1. Sr4AgAuN2 (Amm2): r2SCAN principal EFG component Vzz at the Ag site 4.54 ×10²¹ V/m², electric field gradient asymmetry η at the silver nucleus 0.84
2. monoclinic LaBiSe3 (P21/m): r²SCAN+rVV10 r.m.s. amplitude of vibration of selenium parallel to the a axis at 298 K 0.107 Å, root-mean-square displacement of selenium atoms along b at 298 K 0.098 Å, rms thermal displacement of Se atoms parallel to c at 298 K 0.108 Å
3. rhombohedral Rb3La3NpS8 (R-3m): r²SCAN+rVV10 ⟨V_Bader⟩(Rb) 28.8 Å3, ⟨V_Bader⟩(La) 21.7 Å3, ⟨V_Bader⟩(Np) 19.4 Å3, ⟨V_Bader⟩(S) 35.4 Å3
4. monoclinic Cu2HgSnSe3S (Cm): r2SCAN average vibrational frequency of the copper atoms 112 cm-1, average vibrational frequency of the mercury atoms 58 cm-1, average vibrational frequency of the tin atoms 136 cm-1, average vibrational frequency of the selenium atoms 150 cm-1, average vibrational frequency of the sulfur atoms 250 cm-1
5. triclinic Bi6Ti3TeO18 (P1), Ti vacancy defect (VTi), site 1a at 0.36 0.04 0.78: r²SCAN with HSE06 band edges no. of unpaired e⁻ (charge +2) 0.00, no. of unpaired e⁻ (charge +1) 1, no. of unpaired e⁻ (charge 0) 2, no. of unpaired e⁻ (charge -1) 1, no. of unpaired e⁻ (charge -2) 0.00, no. of unpaired e⁻ (charge -4) 0.00
6. Fe6Al2C (P4/mmm): r2SCAN K0 159 GPa
7. LaRuSiN (P4/nmm): r2SCAN modulus of rigidity (G) 67.4 GPa, Young's modulus of elasticity 177 GPa, Poisson's ratio 0.31, density ρ 7.04 g/cm³, incompressibility K 156 GPa, universal anisotropic index 0.22
8. BiSc3N2 (P63/mmc): r2SCAN principal EFG component Vzz at the Bi site -62.5 ×10²¹ V/m², electric field gradient asymmetry η at the bismuth nucleus 0.00, absolute value of the nuclear quadrupole coupling constant of bismuth 638 MHz, highest pure quadrupole resonance frequency of bismuth 106 MHz, principal EFG component Vzz at the N site 0.29 ×10²¹ V/m², electric field gradient asymmetry η at the nitrogen nucleus 0.00
9. BaLa2Sc2O7 (P42/mnm), K on Ba's site: r²SCAN with HSE06 band edges zero-phonon line for electron capture in charge state 0 4.58 eV, relaxation energy for electron capture in charge state 0 1.15 eV, mean energy of the phonons coupled to electron capture by a center of charge 0 52 meV, lower-bound estimate of the Huang–Rhys parameter S for electron trapping in charge state 0 22.3, classical barrier for nonradiative electron capture in the 0 charge state 2.57 eV, luminescence band maximum for radiative capture of an electron by the defect with charge 0 3.43 eV
10. monoclinic Na2AuF8 (C2/m): r2SCAN computed minimum vertical gap between the valence and conduction bands 1.85 eV, computed electronic band gap Eg with SOC included 1.91 eV
11. orthorhombic SrVO3Cl (Pnma), at 600 K: r2SCAN 3rd-order/2nd-order force ratio in percent for thermal displacements with classical statistics 21, four-phonon percentage of the total scattering rate of heat-carrying phonons 18, off-diagonal contribution to lattice thermal conductivity in percent 34
12. YIr2PdB (P4/mmm): r2SCAN DOS at the Fermi level 0.15 per eV per atom
13. orthorhombic LaZn3As3 (Pnma): r2SCAN principal EFG component Vzz at the La site 6.57 ×10²¹ V/m², electric field gradient asymmetry η at the lanthanum nucleus 0.77, absolute value of the nuclear quadrupole coupling constant of lanthanum 32.7 MHz, highest pure quadrupole resonance frequency of lanthanum 6.57 MHz
14. trigonal Mg2Ga2Se2S3 (P-3m1): r²SCAN+rVV10 elastic stiffness constant C11 112 GPa, elastic stiffness constant C12 37.8 GPa, elastic stiffness constant C13 14.4 GPa, elastic stiffness constant C33 57.1 GPa, elastic stiffness constant C44 14.5 GPa, elastic stiffness constant C14 1.8 GPa
15. tetragonal HgThV2O8 (I-4m2): r²SCAN shifted to the HSE06 gap refractive index for 589 nm light polarised normal to the c axis 2.15, index of refraction for c-polarized light (589 nm) 2.29
16. YCrO4 (I41/amd): PET-OMat, Reuss's bound at 300 K, on a structure that the potential relaxed and DFT didn't K0 114 GPa; vs measured: bulk modulus = 136 GPa (zircon, powder, 300 K, high-pressure XRD)
17. rhombohedral YB (R-3m): isotropic Eliashberg theory in r²SCAN Tc from the isotropic Eliashberg equations using r2SCAN with any SOC correction applied 4.2 K
18. C12H12Cl2N4O4Pd (Cc): r²SCAN+rVV10 formation energy -0.18 eV/atom
19. monoclinic BiZnF5 (C2/c): r2SCAN average Bi Bader charge 2.30 e, average Zn Bader charge 1.54 e, average F Bader charge -0.77 e
20. PbSnS2 (C2/m), (010) surface, 8.2 Å film: PET-OMAD-S (machine-learned potential) surface energy γ 0.24 J/m2
21. tetragonal La2Ni4InSb3 (P-4m2): r2SCAN cell volume per atom 20.1 Å3/atom
22. Y3Rh (Pnma): r2SCAN DOS at the Fermi level 0.91 per eV per atom
23. tetragonal Zn3MnSe4 (I-42m): GW (G0W0@r²SCAN) computed minimum vertical gap between the valence and conduction bands 2.68 eV, computed electronic band gap Eg with SOC included 2.60 eV, VBM quasiparticle weight Z 0.76, quasiparticle residue at the bottom of the conduction band 0.80
24. SnGeTeSe (P21/m): HSE06 computed energy band gap 0.59 eV